{"formula": "La6In2N", "sg": "Fm-3m, #225", "xc": "TM", "formation energy per atom [eV atom⁻¹]": -0.6}
{"formula": "NiTlSe", "sg": "C2/m, #12", "xc": "HSE06", "remark": "doubtful: it relaxed to a cell whose proportions differ from the given one's by over 8%", "formation energy per atom [eV atom⁻¹]": -0.3}
{"formula": "NaBiWMoO8", "sg": "I-4, #82", "xc": "r2SCAN", "formation energy per atom [eV atom⁻¹]": -2.1}
{"formula": "cubic SiAs2", "xc": "PET-OMAD-S (machine-learned potential)", "formation energy per atom [eV atom⁻¹]": 0.0, "measured": "SiAs2 (Pbam): formation enthalpy -11.1 kJ/mol (298 K, direct synthesis drop calorimetry)"}
{"formula": "Cu3Ga3SiSe8", "sg": "P-4", "xc": "PET-MAD-S 1.6 (machine-learned potential)", "formation energy per atom [eV atom⁻¹]": -0.6}
{"formula": "TiPt5P", "sg": "P4/mmm, #123", "xc": "PET-OMat-S (machine-learned potential)", "formation energy per atom [eV atom⁻¹]": -0.7}
{"formula": "AuBi2", "sg": "Pa-3, #205", "xc": "r2SCAN+rVV10", "formation energy per atom [eV atom⁻¹]": 0.0}
{"formula": "W6PtGa", "sg": "Pm-3", "xc": "r2SCAN", "formation energy per atom [eV atom⁻¹]": 0.0}
{"formula": "ZrReS4", "sg": "C2/m, #12", "case": "freestanding sheet, layer number N = 1", "xc": "HSE06", "remark": "doubtful: it includes the strain energy of another functional's geometry", "formation energy per atom [eV atom⁻¹]": -1.0}
{"formula": "MoNi3As3", "sg": "Pmm2, #25", "xc": "r2SCAN+rVV10", "formation energy per atom [eV atom⁻¹]": -0.3}
{"formula": "GdInO3", "sg": "P3m1, #156", "case": "(1,1) superlattice", "xc": "SevenNet-l3i5 (machine-learned potential)", "formation energy per atom [eV atom⁻¹]": -2.4}
{"formula": "RuCuF6", "sg": "P-31c, #163", "xc": "PBEsol", "formation energy per atom [eV atom⁻¹]": -1.6}
{"formula": "GdAg4Ir3(SO4)8", "sg": "C2/m, #12", "xc": "HSEsol", "formation energy per atom [eV atom⁻¹]": -1.3}
{"formula": "Ta6W", "sg": "R-3, #148", "xc": "PET-OMAD-S (machine-learned potential)", "formation energy per atom [eV atom⁻¹]": 0.0}
{"formula": "ordered MgSe0.25Te0.75", "sg": "R3m, #160", "xc": "SCAN+rVV10", "formation energy per atom [eV atom⁻¹]": -1.1}
{"formula": "MgBe3Te4", "sg": "P-43m, #215", "xc": "r2SCAN+rVV10", "formation energy per atom [eV atom⁻¹]": -0.5}
{"formula": "Cu3PSe4", "sg": "I-42m, #121", "xc": "r2SCAN", "formation energy per atom [eV atom⁻¹]": -0.2}
{"formula": "Cs2AgNbTe4", "sg": "Fddd, #70", "xc": "r2SCAN+rVV10", "formation energy per atom [eV atom⁻¹]": -0.8}
{"formula": "Zr8C4O3", "sg": "C2/m, #12", "xc": "r2SCAN", "formation energy per atom [eV atom⁻¹]": -1.7}
{"formula": "Y3Zr9Pt9Au3Sb16", "sg": "P1, #1", "xc": "r2SCAN", "formation energy per atom [eV atom⁻¹]": -0.9}
{"formula": "SrCaMo2O8", "sg": "I-4, #82", "xc": "PBEsol", "formation energy per atom [eV atom⁻¹]": -2.6}
{"formula": "ZrNi6Zn5", "sg": "P2/m, #10", "xc": "r2SCAN", "formation energy per atom [eV atom⁻¹]": -0.3}
{"formula": "MgSc3Ir2", "sg": "P4/mmm, #123", "xc": "OFR2", "formation energy per atom [eV atom⁻¹]": -0.8}
{"formula": "CuCoGe", "sg": "P-62m, #189", "xc": "LDA", "remark": "doubtful: it includes the strain energy of another functional's geometry", "formation energy per atom [eV atom⁻¹]": -0.1}